Calculated properties

1. gallium(III) telluride in Cc: HSE06 + spin-orbit coupling relaxation-time-normalized electrical conductivity of the undoped crystal at 600 K 6.6e-05 ×10¹⁸ per Ω m s, relaxation-time-normalized electrical conductivity of the undoped crystal at 900 K 0.0057 ×10¹⁸ per Ω m s
2. ZnCo2 in I4/mmm: DFT-r2SCAN E_form 0.02 eV per atom
3. gamma-Ca2SiO4 in Pnma, electrons: r²SCAN + spin-orbit coupling S at carrier concentration 1e+18 cm⁻³ and T = 600 K -515 μV K⁻¹, S at carrier concentration 1e+19 cm⁻³ and T = 600 K -319 μV K⁻¹, S at carrier concentration 1e+20 cm⁻³ and T = 600 K -142 μV K⁻¹
4. Pb2PtNi in P-3m1: r²SCAN, intrinsic part, bands filled at 300 K spin-Hall conductivity (SHC) at the r²SCAN level 205 ħ/e S/cm, unconventional spin Hall conductivity (r²SCAN, spin polarisation along the spin flow) 198 ħ/e S/cm
5. Ga2Co2SrB in P4/mmm: DFT-r2SCAN Vzz at the Sr nucleus -4.84 ×10²¹ V/m², Sr quadrupolar asymmetry parameter ηQ 0.00, abs(CQ) for Sr 35.7 MHz, max. NQR freq. (Sr) 5.96 MHz, Vzz at the Co nucleus 3.66 ×10²¹ V/m², Co quadrupolar asymmetry parameter ηQ 0.58
6. Na6OSe2 in P-3m1: DFT-HSE06 theoretical smallest direct gap 2.54 eV, theoretical fundamental gap including spin–orbit effects 2.45 eV
7. (120)-oriented In9Au4Nd11 surface in Cmmm: DFT-r2SCAN surface energy σ 1.02 J m-2
8. InY4S2 in Cmcm: r²SCAN+rVV10 single-crystal elastic constant C11 126 GPa, single-crystal elastic constant C12 63.8 GPa, single-crystal elastic constant C13 43.0 GPa, single-crystal elastic constant C22 110 GPa, single-crystal elastic constant C23 57.7 GPa, single-crystal elastic constant C33 137 GPa
9. P63mc CdS(10-10) on Pm-3m BaSnO3(100): r²SCAN+rVV10 with HSE06 band edges valence band step from BaSnO3 to CdS 1.65 eV, conduction band step from BaSnO3 to CdS 1.26 eV
10. MgSmPd4In2 in R-3m: PBEsol+SOC average DOS within approximately ±0.2 eV of the Fermi level 1.460 states/eV per atom, maximum spin magnetic moment on a single atom 5.309 μB, maximum absolute site-resolved orbital moment m_orb 2.129 μB
11. Ga2PbSe2S2 in Cccm: r²SCAN+rVV10 occupation n_6s per Pb atom 2.0, occupied Pb 6s band centre relative to the VBM -6.76 eV, occupation n_6p per Pb atom 1.4, occupation n_4s per Ga atom 1.0, occupied Ga 4s band centre relative to the VBM -6.81 eV, occupation n_4p per Ga atom 1.7
12. CuLaBaTeSe2 in Cmcm: HSE06 + spin-orbit coupling relaxation-time-normalized electrical conductivity of the undoped crystal at 900 K 0.00030 ×10¹⁸ per Ω m s
13. CsTi3O19P5 in Cm: DFT-r2SCAN occupation n_2p per O atom 5.0, occupied O 2p band centre relative to the VBM -2.83 eV
14. pyrite FeS2 in Pa-3: DFT-r2SCAN mean atomic volume 13.1 Å^3/atom [measured: volume = 13.25 Å³/atom (diffraction)]
15. niobium pentachloride in P21/c: r²SCAN+rVV10 single-crystal elastic constant C46 0.4 GPa
16. CuPt12Pd3 in P4/mmm: DFT-r2SCAN dNN(Pt–Cu) 2.72 Å, distance between nearest platinum atoms 2.72 Å, dNN(Pd–Pt) 2.76 Å
17. AgBiSeTe in R-3m: DFT-r2SCAN orientationally averaged effective hole mass (harmonic average) 0.443 m0
18. Ga3ZnNi4Y2 in P-4m2: DFT-r2SCAN occupation n_4s per Ga atom 1.3, centroid of the occupied Ga 4s PDOS (EF = 0) -6.94 eV, occupation n_4p per Ga atom 2.6, centroid of the occupied Ga 4p PDOS (EF = 0) -2.91 eV
19. FrRbAs3 in Fmmm: r²SCAN+rVV10 shifted to the HSE06 gap photon energy at which the direct absorption coefficient reaches 10 μm⁻¹ 1.60 eV, η_max of an ideal 0.5 μm thick solar cell (direct transitions only) 22.9 %
20. kesterite SnZnCuAgSe4, H_i center, in the growth that favours it most: r²SCAN+rVV10 with HSE06 band edges formation energy in the +1 charge state with the Fermi level at the valence band maximum 0.98 eV, formation energy in the 0 charge state with the Fermi level at the valence band maximum 1.76 eV, formation energy in the -1 charge state with the Fermi level at the valence band maximum 2.55 eV
21. Sc5Au2In4 in Pbam: DFT-r2SCAN ρλ figure of merit along the worst transport axis 61.9 ×10⁻¹⁶ Ω m²
22. FeMg3Si2O8 in P21/c: r²SCAN+U mean Mg Bader volume 4.8 Å^3, mean Fe Bader volume 9.9 Å^3, mean Si Bader volume 2.8 Å^3, mean O Bader volume 14.7 Å^3
23. TaTiTbO6 in Pmn21: DFT-HSE06 (remark: 4f levels left out) theoretical smallest direct gap 4.77 eV, theoretical fundamental gap including spin–orbit effects 4.72 eV
24. zinc-blende cadmium telluride, Ga_Cd–Na_Cd: DFT-HSE06 (remark: shallow levels aren't counted) charge state stable across the entire band gap 0 e
25. ilmenite NiTiO3 in R-3, Mg substituting for Ni, 1 in 8: DFT-r2SCAN (remark: not the ground state) cell spin magnetic moment 14 μB, maximum spin magnetic moment on a single atom 1.657 μB
26. Li2NdGdF8 in I-4: DFT-r2SCAN mean atomic volume 12.7 Å^3/atom
27. CsLiSnCl6 in P312: rev-vdW-DF2 mean atomic volume 32.3 Å^3/atom
28. Ca12Cu6Ga in Im-3: DFT-r2SCAN Vzz at the Ca nucleus 1.42 ×10²¹ V/m², Ca quadrupolar asymmetry parameter ηQ 0.29, abs(CQ) for Ca 1.40 MHz, max. NQR freq. (Ca) 0.298 MHz, Vzz at the Cu nucleus 3.24 ×10²¹ V/m², Cu quadrupolar asymmetry parameter ηQ 0.03
29. CuBS2 in I-42d: DFT-r2SCAN specific heat capacity at 300 K 0.572 J g⁻¹ K⁻¹
30. AuBa2O2Cl in R-3m, I_Cl center, 1 in 7: DFT-HSE06 (remark: doubtful: it includes the strain energy of another functional's geometry) substitution energy 1.18 eV
31. wurtzite ZnO in P63mc, vacancy of O next to a vacancy of O: PBE0 (remark: v_O–v_O(+4) may not be converged) ε(4+/2+) − Ev 1.10 eV
32. Ti10O13 in C2/m: DFT-HSE06 theoretical bandgap 0.00 eV